First-principles data

AuF (Cmcm) by DFT (r2SCAN) → cell volume per atom 15 Å³/atom
K2NiF4-type Ca2GeO4 (I4/mmm) by r2SCAN+rVV10 → cell volume per atom 12 Å³/atom; vs experimental value: Ca2GeO4 (Pnma): volume 14.46 Å³/atom (295 K, diffraction)
RbNbBr3Cl3 (R3) by hybrid DFT (HSE06) → theoretical band gap 2.6 eV
TiNiBe2 (Fm-3m) by DFT (r2SCAN) → E_form -0.3 eV per atom
Al2VO4 (Imma) by r2SCAN+U → calculated density 4.17 g/cc, energy above the convex hull of competing phases 59 meV atom⁻¹
GdFeO3-type YVO3 by DFT (PBE) → bulk elastic modulus 187 GPa
YNbO4 (I41/amd) by hybrid DFT (HSE06) → theoretical band gap 5.8 eV; vs experimental value: YNbO4 (monoclinic fergusonite, C2/c): band gap 4.55 eV (powder, UV-vis diffuse reflectance)
Zn2(NH2)F3 (Pc) by r2SCAN+rVV10 → E_form -1.6 eV per atom
Cs5At4Cl (P4/m), spin-unpolarized by r2SCAN+rVV10 → E_form -1.7 eV per atom
K2PbO3 (Cmc21) by HSE06+D3 → net spin moment 0.0 Bohr magnetons per atom
Ge2TiZrO6 (P4/mmm) by SevenNet-l3i5 (machine-learned potential) → lowest optical phonon frequency at Γ (imaginary shown as negative) -314.0 cm⁻¹
Sr2Bi2O5 (P21/m) by hybrid DFT (HSE06) → cell volume per atom 19 Å³/atom
Ti2CuAl (P4/mmm) by DFT (PBEsol) → bulk elastic modulus 131 GPa
ordered Mg0.5Zn0.5Se (P3m1), under biaxial strain of -1.5% in the (0001) plane by SevenNet-l3i5 (machine-learned potential) → cell volume per atom 25 Å³/atom
Cs3(PF6)2Br (R-3c) by DD-r2SCANH with spin-orbit coupling → theoretical band gap 8.2 eV
NaSi2BO6 (C2) by hybrid DFT (HSE06) → theoretical band gap 7.4 eV